Calculated properties

Formula  Symmetry  Method  Remark  ΔEf [eV/atom]  experiment
lead tin sulfide (Pb5SnS6)  #123  r2SCAN+rVV10+SOC  -  -0.59  -
FrKCuAuTe2  P3m1  DFT (r2SCAN)  -  -0.70  -
Mn6C2O  #65  hybrid DFT (HSE06)  doubtful: it includes the strain energy of another functional's geometry  -0.03  -
yttrium niobium ruthenium silicide (Y2NbRuSi2)  #115  DFT (r2SCAN)  -  -0.72  -
TmCuAl  P-62m  DFT (r2SCAN)  -  -0.52  -
magnesium nickel oxide (Mg3NiO4)  #221  r2SCANh  -  -2.63  -
BiCdS2Br  #12  DFT (r2SCAN)  -  -0.71  -
Fe2Co5Ni  I4/mmm  DFT (r2SCAN)  -  -0.03  -
NiF4  C2/m  r2SCAN+U+rVV10  -  -1.33  -
scandium nickel germanide (Sc2Ni3Ge)  #194  DFT (r2SCAN)  -  -0.66  -
double perovskite strontium aluminum tantalate  #225  DFT (LDA)  -  -3.64  -
copper tin telluride (Cu2SnTe4)  #121  r2SCAN+rVV10  -  -0.09  -
intermetallic Ba6Pd3Au  #11  DFT (r2SCAN)  -  -0.52  -
Ca3Zn2Ga2  Pbcm  DFT (r2SCAN)  -  -0.41  -
Ag4TeCl2  #9  r2SCAN+rVV10  -  -0.40  -
Sr4N2BrCl  #166  DFT (r2SCAN)  -  -1.60  -
lithium lead vanadium oxide (LiPbVO4)  #11  r2SCAN+rVV10  -  -2.24  -
NaKHgTe  F-43m  MS-B86bl  -  -0.71  -
intermetallic Sr6Mg2In  #69  DFT (r2SCAN)  -  -0.15  -
In2AlGaP2Sb2  #6  DFT (r2SCAN)  -  -0.30  -
In3Bi3Se7S  #160  DFT (LDA)  doubtful: it includes the strain energy of another functional's geometry  -0.39  -
intermetallic Zr10MnBi5  #97  DFT (r2SCAN)  -  -0.42  -
ScCd2BiO6  R3  DFT (PBEsol)  -  -1.66  -
B27 titanium monosilicide  -  DFT (r2SCAN)  -  -0.80  formation enthalpy = -145 kJ/mol (direct reaction calorimetry)